{"compound": "BaEr2NiO5", "space_group": "Immm, #71", "experiment": "ordered moment 7.9 μB (for Er, 4 K, neutron powder diffraction)", "method": "r2SCAN+U", "remark": "4f moments left out", "largest atomic magnetic moment [Bohr magnetons]": 1.60, "μ0M [T]": 0.00, "lowest energy among non-FM spin configurations, referenced to FM [meV per magnetic atom]": -60}
{"compound": "CuZr15O32", "space_group": "P1, #1", "method": "DFT (r2SCAN)", "largest atomic magnetic moment [Bohr magnetons]": 0.97, "μ0M [T]": 0.00, "lowest energy among non-FM spin configurations, referenced to FM [meV per magnetic atom]": -3}
{"compound": "FeSnAs", "space_group": "Fmmm, #69", "method": "r2SCAN+rVV10", "largest atomic magnetic moment [Bohr magnetons]": 2.61, "μ0M [T]": 0.00, "Fermi-level spin polarization magnitude [%]": 0.00, "lowest energy among non-FM spin configurations, referenced to FM [meV per magnetic atom]": -25}
{"compound": "Cd3IrO6", "space_group": "P2/c, #13", "method": "DFT (r2SCAN)", "largest atomic magnetic moment [Bohr magnetons]": 1.08, "μ0M [T]": 0.00, "lowest energy among non-FM spin configurations, referenced to FM [meV per magnetic atom]": -56}
{"compound": "CaNiPd3O8", "space_group": "R-3m, #166", "method": "DFT (r2SCAN)", "largest atomic magnetic moment [Bohr magnetons]": 1.67, "μ0M [T]": 0.00, "lowest energy among non-FM spin configurations, referenced to FM [meV per magnetic atom]": -3}
{"compound": "Y3Al4", "space_group": "Immm, #71", "method": "DFT (r2SCAN)", "remark": "the magnetic order is undecided", "largest atomic magnetic moment [Bohr magnetons]": 0.19, "μ0M [T]": 0.07, "Fermi-level spin polarization magnitude [%]": 22, "lowest energy among non-FM spin configurations, referenced to FM [meV per magnetic atom]": 1}
{"compound": "SrLa3Cr2Ru2O12", "space_group": "P1", "method": "r2SCANh", "largest atomic magnetic moment [Bohr magnetons]": 2.36, "μ0M [T]": 0.15}
{"compound": "Ag2CuO4", "space_group": "Pc, #7", "method": "r2SCAN+U", "largest atomic magnetic moment [Bohr magnetons]": 0.62, "μ0M [T]": 0.00, "lowest energy among non-FM spin configurations, referenced to FM [meV per magnetic atom]": -14}
{"compound": "PtHfIrO6", "space_group": "Pm, #6", "method": "DFT (r2SCAN)", "remark": "the magnetic order is undecided", "largest atomic magnetic moment [Bohr magnetons]": 0.30, "μ0M [T]": 0.02, "Fermi-level spin polarization magnitude [%]": 33, "lowest energy among non-FM spin configurations, referenced to FM [meV per magnetic atom]": 0.0}
{"compound": "Nb2I5Br", "space_group": "Pmmn", "method": "r2SCAN+rVV10", "largest atomic magnetic moment [Bohr magnetons]": 0.58, "μ0M [T]": 0.00, "lowest energy among non-FM spin configurations, referenced to FM [meV per magnetic atom]": -12}
{"compound": "Ba2CoWO6", "space_group": "Fm-3m, #225", "experiment": "ordered moment 2 μB (cubic double perovskite, rock-salt ordered, powder, for Co, 2 K, neutron diffraction), saturation moment per atom 0.21 μB (in a saturating field, 1.6 K, pulsed-field magnetization)", "method": "r2SCAN+U", "largest atomic magnetic moment [Bohr magnetons]": 2.65, "μ0M [T]": 0.00, "lowest energy among non-FM spin configurations, referenced to FM [meV per magnetic atom]": -7}
{"compound": "Nb2V5", "space_group": "P6/mmm, #191", "method": "DFT (r2SCAN)", "largest atomic magnetic moment [Bohr magnetons]": 0.58, "μ0M [T]": 0.00, "Fermi-level spin polarization magnitude [%]": 0.00}